DFT results

V(CO3)2 (space group P21/c) / HSE06 / computed min. direct gap 2.71 eV
LuK₃F₆ (space group C2/m, monoclinic) / HSE06 / computed min. direct gap 8.25 eV / computed band gap with SOC 8.05 eV / computed lowest direct bandgap including spin-orbit interaction 8.05 eV
PuCa₃O₆ (space group R3̄, rhombohedral) / HSE06 / computed min. direct gap 2.85 eV
MgLi₅NaTe₄ (space group Cmcm, orthorhombic) / HSE06 / computed min. direct gap 3.21 eV
Mn₂O₃F (space group Cmcm, orthorhombic) / HSE06 / computed min. direct gap 1.63 eV
ScRbTe₂ (space group P3̄m1, trigonal) / HSE06 / computed min. direct gap 1.93 eV / computed band gap with SOC 1.30 eV
YRhO3 (space group Cmcm) / r2SCAN / computed min. direct gap 1.43 eV
GaAtCl (space group C2/m) / HSE06 / computed min. direct gap 2.46 eV / computed band gap with SOC 2.05 eV / computed lowest direct bandgap including spin-orbit interaction 2.05 eV
BeMgSe₂ (space group Pna2₁, orthorhombic) / HSE06 / computed min. direct gap 4.13 eV / computed band gap with SOC 4.00 eV
Ce₂TlCs₃S₆ (space group C2/m, monoclinic) / HSE06 / computed min. direct gap 1.48 eV / computed band gap with SOC 1.22 eV / computed lowest direct bandgap including spin-orbit interaction 1.32 eV
K2NpPuO6 (space group Fm-3m) / HSE06 / computed min. direct gap 3.01 eV
Sr2PbZrO6 (space group P21/c) / HSE06 / computed min. direct gap 4.07 eV / computed band gap with SOC 3.78 eV / computed lowest direct bandgap including spin-orbit interaction 4.09 eV
La₂SrTeO₇ (space group P2₁/c, monoclinic) / HSE06 / computed min. direct gap 4.91 eV / computed band gap with SOC 4.81 eV / computed lowest direct bandgap including spin-orbit interaction 4.90 eV
Al₂Ca₃N₄ (space group P2₁2₁2₁, orthorhombic) / r2SCAN / computed min. direct gap 2.79 eV
Na2Tl2CoF6 (space group C2/m) / HSE06 / computed min. direct gap 3.22 eV / computed band gap with SOC 2.82 eV
chalcostibite CuSbS₂ / B3LYP / computed min. direct gap 1.79 eV [expt.: smallest direct gap = 1.41 eV (orthorhombic chalcostibite, powder, UV-VIS-NIR diffuse reflectance)]
NbMgLaSrO₆ (space group I4̄, tetragonal) / HSE06 / computed min. direct gap 5.19 eV / computed band gap with SOC 5.15 eV
Cd₃Ir₂H₁₂ (space group P1, triclinic) / HSE06 / computed min. direct gap 4.19 eV / computed band gap with SOC 3.55 eV / computed lowest direct bandgap including spin-orbit interaction 4.15 eV
WBeO₄ (space group F4̄3m, cubic) / HSE06 / computed min. direct gap 6.72 eV / computed band gap with SOC 6.36 eV / calculated density 3.60 g/cm³ / E_compound − E_competing phases -6 meV/atom
NdLaRb₂S₄ (space group P2/m, monoclinic) / HSE06 (remark: 4f levels left out) / computed min. direct gap 3.29 eV
Sn₂RbCs₂F₇ (space group C2/m, monoclinic) / HSE06 / computed min. direct gap 4.43 eV / computed band gap with SOC 4.24 eV / computed lowest direct bandgap including spin-orbit interaction 4.40 eV
V₂CrO₅ (space group Cc, monoclinic) / HSE06 / computed min. direct gap 2.23 eV / calculated density 4.83 g/cm³
Dy2O2(CN2) (space group P-3m1) / HSE06 (remark: 4f levels left out) / computed min. direct gap 5.18 eV
scheelite-type RbIO₄ / HSE06 / computed min. direct gap 4.58 eV / computed band gap with SOC 4.57 eV / computed lowest direct bandgap including spin-orbit interaction 4.58 eV